- HfPtS4 in P2/m, -0.8% uniaxial strain along [001]: rev-vdW-DF2 calculated band gap 0.66 eV
- half-Heusler PdScSb, at a pressure of 3 GPa: HSE06 calculated band gap 0.51 eV [observed: PdScSb (F-43m) at ambient pressure: band gap = 0.23 eV]
- Na2Si3O7 in Cmc21: HSE06 calculated band gap 6.58 eV
- Si2SeS3 in P21: r2SCANh calculated band gap 4.04 eV
- BaLu2HfO6 in R3: r2SCAN calculated band gap 4.79 eV
- WS2 in P63/mmc, (0001) biaxial strain, ε = -0.8%: GW (G0W0 from LDA) calculated band gap 1.38 eV [observed: unstrained WS2 (layer-type, P63/mmc): band gap = 1.35 eV]
- ZrTl2Br6 in P4/mnc: HSE06 calculated band gap 3.54 eV
- RbCaI3 in Pnma: HSE06 calculated band gap 4.64 eV
- IrLaK2O6 in Fm-3m: r2SCAN calculated band gap 0.00 eV
- NbIBr2Cl in P-1: HSE06 calculated band gap 1.71 eV
- hexagonal Y2O3 in P-3m1: PBEsol calculated band gap 4.12 eV [observed: Y2O3 (Ia-3): band gap = 5.6 eV (approximate)]
- MAX-phase GaTi2C: PW91 calculated band gap 0.00 eV
- ZrF4 in P21/c: HSE06 calculated band gap 7.85 eV
- BiRbSe2 in R-3m: HSE06 calculated band gap 1.71 eV
- HgMgAsO4 in P-1: HSE06 calculated band gap 3.99 eV
- Al5NP2As2 in R3m: PBE (remark: doubtful: the gap is so narrow that the bands may be crossed or inverted) calculated band gap 0.03 eV